AgCuIn$_{4}$ (C2/m, #12) was studied in r²SCAN, where its volume equals 21.3 Å³ per atom. RbVO$_{2}$(SO$_{4}$)·3H$_{2}$O (P2$_{1}$, #4) was studied in r²SCAN, where its volume equals 10.9 Å³ per atom. BaN$_{4}$NiZr$_{2}$ (Cmcm, #63) was studied in r²SCAN, where its volume equals 13.6 Å³ per atom. AuCu$_{2}$GaTe$_{4}$ (I$\bar{4}$2m, #121) was studied in r2SCAN+rVV10, where its volume equals 26.8 Å³ per atom. Within r2SCAN+U+rVV10, CsFeI3 (C2/c) is found to have a volume of 38.6 Å³ per atom. BaMgSe$_{6}$Sn$_{2}$ (P$\bar{6}$2m, #189) was studied in r²SCAN, where its volume equals 30.5 Å³ per atom. As measured, Li (Im-3m) has a volume of 21.05 Å³/atom (20 K, diffraction). Within revPBE+D3, Li (Im$\bar{3}$m, #229) is found to have a volume of 17.4 Å³ per atom. Within r²SCAN, F$_{6}$IrKTl (P$\bar{3}$1c, #163) is found to have a volume of 18.3 Å³ per atom. Within r²SCAN, CCr$_{2}$PrSi$_{2}$ (P4/mmm, #123) is found to have a volume of 14.7 Å³ per atom. When LaRh2 (Fd-3m) is measured, the volume is 18.63 Å³/atom (diffraction). cubic Laves phase LaRh$_{2}$ was studied in vdW-DF3-opt1, where its volume equals 18.5 Å³ per atom. Within HISS, P$_{3}$SSc$_{4}$ (Cmmm, #65) is found to have a volume of 18.3 Å³ per atom. Within r2SCAN+U, BaNi$_{2}$O$_{6}$Ti (C2/m, #12) is found to have a volume of 11.6 Å³ per atom. CdGeIn$_{2}$N$_{4}$ (I$\bar{4}$2m, #121) was studied in HSE06+D3, where its volume equals 13.9 Å³ per atom. Within PET-OMat-S (machine-learned potential), As$_{3}$B$_{2}$Ga$_{3}$N$_{3}$Sb (P31m, #157) (pressure: 1.5 GPa) is found to have a volume of 15.1 Å³ per atom. Cl$_{5}$GdNa$_{2}$ (Pnma, #62) was studied in r²SCAN, where its volume equals 23.7 Å³ per atom. Within GGA-PBEsol, GdCuIn (P-62m) is found to have a volume of 20.7 Å³ per atom.